First-principles data

Co5Cr3O16 (Cm, No. 8)
functional: HSE06
sizes of the largest moments within atomic spheres (Cr): 1.52 μB
sizes of the largest moments within atomic spheres (Co): 1.27 μB
sizes of the largest moments within atomic spheres (O): 0.28 μB

La5GaTe8 (I-4, No. 82), holes in the valence band
functional: r²SCAN + spin-orbit coupling
remark: The undoped crystal's own electrons and holes change the coefficient by 10 μV/K or more up to 10¹⁸ per cm³ at 900 K, and the second set's often at heavier doping and lower temperature too. Those values hang on the gap, and on giving electrons and holes the same relaxation time. r2SCAN usually makes a gap too narrow. HSE06 gives these bands a gap of 1.38 eV
Seebeck coefficient at 900 K (doping 1e+18 per cm³): 646 μV/K
Seebeck coefficient at 900 K (doping 1e+19 per cm³): 487 μV/K
Seebeck coefficient at 900 K (doping 1e+20 per cm³): 290 μV/K
Seebeck coefficient at 900 K (doping 1e+21 per cm³): 98 μV/K

hcp zinc
functional: r²SCAN+rVV10
formation energy: 0.0 eV/atom

VCo4Al3 (P4/mmm)
functional: MACE-MPA-0 (machine-learned potential)
remark: without LO-TO splitting
highest zone-center phonon frequency: 368 cm-1

defect chalcopyrite mercury thiogallate (I-4, No. 82)
functional: rVV10
lattice constant a: 5.613 Å
lattice constant c: 10.377 Å
lab value: a = 5.507, c = 10.23 Å (tetragonal)

Sm2MnTiO6 (P21/c)
functional: r²SCAN+U
rms displacement along one axis at 0 K (Sm): 0.033 Å
rms displacement along one axis at 0 K (Mn): 0.041 Å
rms displacement along one axis at 0 K (Ti): 0.038 Å
rms displacement along one axis at 0 K (O): 0.056 Å

TiVGe (Pmm2, No. 25)
functional: SevenNet-0 (machine-learned potential)
remark: doubtful: it relaxed to a cell whose proportions differ from the given one's by over 8%
shear modulus (Hill average): 40.17 GPa
Young's modulus (Hill average): 110.2 GPa
Poisson's ratio (Hill average): 0.372
longitudinal speed of sound in a polycrystal: 5.613 km/s
transverse speed of sound in a polycrystal: 2.535 km/s
elastic Debye temperature: 343.7 K

barium selenite (Pnma, No. 62)
functional: r2SCAN
elastic constant (C11): 77.8 GPa
elastic constant (C12): 21.3 GPa
elastic constant (C13): 25.1 GPa
elastic constant (C22): 94.2 GPa
elastic constant (C23): 45.0 GPa
elastic constant (C33): 94.5 GPa

LaY3Mo4O14 (P-1, No. 2)
functional: r²SCAN+U shifted to the HSE06 gap
calculated onset above band gap: 0.33 eV
onset of direct absorption at 10 per μm: 1.98 eV
direct absorption at 589 nm: 10 per μm
efficiency of an ideal solar cell 0.5 μm thick by direct absorption: 20.6 %

AgIn (P21/m, No. 11)
functional: r2SCAN
nearest neighbours (Ag–Ag): 2.85 Å
nearest neighbours (Ag–In): 2.87 Å

Tl3Re2OCl10 (I4/mmm)
functional: r²SCAN+rVV10
mean electron effective mass: 5.90 m_e

ReFeRhGe (F-43m, No. 216)
functional: r2SCAN
remark: doubtful
volume: 14 Å³/atom

ZnBeSi2N4 (I-4), holes
functional: HSE06 + spin-orbit coupling
highest power factor over relaxation time (300 K): 27 ×10¹⁰ W/(m K² s)
highest power factor over relaxation time (600 K): 61 ×10¹⁰ W/(m K² s)
highest power factor over relaxation time (900 K): 76 ×10¹⁰ W/(m K² s)

copper diphosphide (P21/c, No. 14), temperature: 300
functional: Boltzmann equation in PET-MAD, on a structure that the potential relaxed and DFT didn't
share of the lattice thermal conductivity that is tunnelling between modes at 300 K by the Boltzmann equation in a learned potential: 8.00 %
share of the heat-carrying phonons' scattering that is by four-phonon collisions at 300 K by the Boltzmann equation in a learned potential: 21.0 %
free path beyond which half of the heat is carried at 300 K by the Boltzmann equation in a learned potential: 32.0 nm
lattice thermal conductivity along a at 300 K by the Boltzmann equation in a learned potential: 2.76 W/(m K)
lattice thermal conductivity along b at 300 K by the Boltzmann equation in a learned potential: 2.13 W/(m K)
lattice thermal conductivity along c at 300 K by the Boltzmann equation in a learned potential: 2.63 W/(m K)
lab value: thermal conductivity 4.66 W/(m K) (single crystal, in the basal plane, 300 K, less the electrons' part, steady-state comparative method), thermal conductivity 3.57 W/(m K) (single crystal, along a, 300 K, less the electrons' part, steady-state comparative method)

scandium monogermanide (Cmcm, No. 63), spin-orbit: if heavy
functional: phonons alone in r²SCAN, at 300 K
phonon-limited resistivity at 300 K in r2SCAN, with any correction for spin-orbit coupling: 21.77 μΩ cm
mean free path of electrons at 300 K in r2SCAN, with any correction for spin-orbit coupling: 8.3 nm

CsPd(SO4)2 (P-1, No. 2)
functional: r2SCAN
field gradient Vzz (Cs): -3.67 ×10²¹ V/m²
field gradient's asymmetry (Cs): 0.93
quadrupole coupling size (Cs): 0.304 MHz
highest NQR line (Cs): 0.059 MHz
field gradient Vzz (S): -4.36 ×10²¹ V/m²
field gradient's asymmetry (S): 0.91